First-principles data

Crystal; Symmetry; Case; Theory; Cell volume per atom [A^3/atom]; experiment
Ti2GaC; R-3m; -; DFT (r2SCAN); 14; -
tetragonal BaPbCl2F2; P4mm; -; hybrid DFT (HSE06); 22; -
monoclinic ordered Cd0.5Zn0.5Sb; P21/c; -; DFT (r2SCAN); 27; -
rhombohedral B6AlP5As2; R3m; -; PET-OMat-S (machine-learned potential); 13; -
orthorhombic Y2Sc5Ir3; Cmc21; -; DFT (r2SCAN); 21; -
FeIr2; Cmcm; -; DFT (r2SCAN); 14; -
tetragonal CeAg2Si2; I4/mmm; -; DFT (r2SCAN); 19; volume 19.19 Å³/atom (diffraction)
monoclinic Cd2HgS2Te; Cm; at 3 GPa; DFT (PBEsol); 26; -
tetragonal Pd2NiAl3; P4/mmm; -; optB88-vdW; 14; -
monoclinic LaVOS2; C2/m; -; DFT (r2SCAN); 18; -
monoclinic AuCl3; P21/c; -; rev-vdW-DF2; 26; volume 26.81 Å³/atom (diffraction)
orthorhombic SrAg2O3; Pmmn; -; DFT (r2SCAN); 15; -
Mg3Zr2O7; Cmcm; -; DFT (r2SCAN); 12; -
monoclinic PdNb2S6; C2/m; -; vdW-DF3-opt2; 19; -
orthorhombic BeSnAsP; I212121; -; DFT (r2SCAN); 21; -